According to r²SCAN, InGaAl3P5 (indium gallium aluminum phosphide) (space group Imm2, No. 44) ((001) in-plane biaxial strain of -1%) has a computed band gap of 1.77 eV.
When TaO2 (P42/mnm) is measured, the band gap is 0.3 eV (film, spectroscopic ellipsometry). According to r²SCAN, rutile TaO2 has a computed band gap of 0.00 eV.
According to r²SCAN, Nd2MgGeO6 (space group P21/c, No. 14) (remark: 4f levels left out) has a computed band gap of 5.40 eV.
At the HSE06 level, TiTeS (space group P3m1, No. 156) shows a computed band gap of 0.00 eV.
At the HSE06 level, TiVIr6 (space group P-6m2) (at 20 GPa) shows a computed band gap of 0.00 eV.
According to r²SCAN, Ca2AgSi2 (calcium silver silicide) (space group C2/m, No. 12) has a computed band gap of 0.00 eV.
According to HSE06, CaTe2O5 (space group Pbcn, No. 60) has a computed band gap of 3.90 eV.
At the HSE06 level, NaEuP2O7 (space group P21/c, No. 14) shows a computed band gap of 2.94 eV.
At the r2SCAN+rVV10 level, TiPt3S8 (titanium platinum sulfide) (space group P-3m1, No. 164) shows a computed band gap of 0.18 eV.
Experiment gives unstrained Zn3WN4 (Pmn21) a band gap of 4.0 eV (powder, diffuse reflectance). According to PBEsol, Zn3WN4 (zinc tungsten nitride) (space group I-42m, No. 121) ((100) in-plane biaxial strain of -1%) has a computed band gap of 2.06 eV.
At the HSE06 level, AgHgF3 (space group Pm-3m) (remark: doubtful) shows a computed band gap of 1.06 eV.
At the HSE06 level, PbReO4Cl (space group C2/m, No. 12) shows a computed band gap of 4.03 eV.